MoMn2O6 in P-31m, trigonal by HSE06 → volume 9.7 Å³/atom
Li2BeSiTe4 in I-4, at 6 GPa by PBEsol → volume 23.4 Å³/atom
CrMn2Ru5 in Cm, monoclinic by r2SCAN → volume 13.4 Å³/atom
Ag3Ga3Al2 in C2/m, monoclinic by r2SCAN → volume 18.4 Å³/atom
Th2CP in R-3m, rhombohedral by r2SCAN → volume 22.3 Å³/atom
MnFe3Si8 in P4/mmm, tetragonal by r2SCAN → volume 12.4 Å³/atom
ZnCuSn2P3Sb in P1, triclinic by PET-OMAD-S (machine-learned potential) → volume 23.2 Å³/atom
In3Ga2N4As in R3m, rhombohedral by SevenNet-l3i5 (machine-learned potential) → volume 16.5 Å³/atom
La4FeO8 in Cmmm, orthorhombic by r2SCAN+U → volume 14.0 Å³/atom
Nb6RuAl in Pm-3, cubic by r2SCAN → volume 17.1 Å³/atom
YICl2 in C2/m, monoclinic by r2SCAN+rVV10 → volume 34.3 Å³/atom
Bi4O3(BO3)2 in P21/c by r2SCAN → volume 13.7 Å³/atom [measured: volume 13.55 Å³/atom (diffraction)]
YFI2 in P63/mmc, +1.5% biaxial strain in the (11-20) plane by vdW-DF → volume 30.6 Å³/atom
AgLi2IrH6 in P-3m1, trigonal, +1% biaxial strain parallel to (0001) by vdW-DF2 → volume 11.9 Å³/atom
La2RhCuGe4 in Amm2, orthorhombic by SevenNet-0 (machine-learned potential) → volume 20.7 Å³/atom
CaSn5Te6 in C2/m, monoclinic by r2SCAN+rVV10 → volume 32.0 Å³/atom
MnWO4(SeO3) in R-3m, rhombohedral by r2SCAN+U+rVV10 → volume 12.9 Å³/atom
Sr3Pt in P6_322, hexagonal by r2SCAN+rVV10 → volume 41.7 Å³/atom
CsLiWO4 in I-4 by PBEsol → volume 20.3 Å³/atom
MgBe2S3 in Cc by r2SCAN+rVV10 → volume 16.8 Å³/atom
Mg3Rh2Ga2 in R-3m, rhombohedral by r2SCAN → volume 16.3 Å³/atom
SiC in P-6m2, hexagonal, uniaxial strain ε = -0.5% along [11-20] by r2SCAN+rVV10 → volume 14.0 Å³/atom [measured: unstrained SiC (R3m): volume 10.33 Å³/atom (diffraction)]
K3CuO in Pm-3m, cubic by r2SCAN → volume 29.1 Å³/atom
AuSnSe2 in R-3m, rhombohedral by r2SCAN → volume 22.8 Å³/atom
TaPd in P4/nmm, tetragonal, uniaxial strain ε = -0.8% along [100] by HSE06 → volume 16.3 Å³/atom
Mo3Co in Pm-3n, cubic by r2SCAN → volume 14.5 Å³/atom
Ba3ScIrO6 in R-3c by r2SCAN → volume 15.5 Å³/atom
CrFe2Ru in P4/mmm, tetragonal by r2SCAN → volume 12.8 Å³/atom
BaAs in P-62m, hexagonal by r2SCAN → volume 36.4 Å³/atom
Ca2Cu3GaGe4 in P-4m2 by r2SCAN → volume 17.7 Å³/atom
Cs2NaNpF6 in Fm-3m, cubic by r2SCAN+U → volume 19.6 Å³/atom
La2NiGeO6 in R-3 by r2SCAN+U → volume 11.8 Å³/atom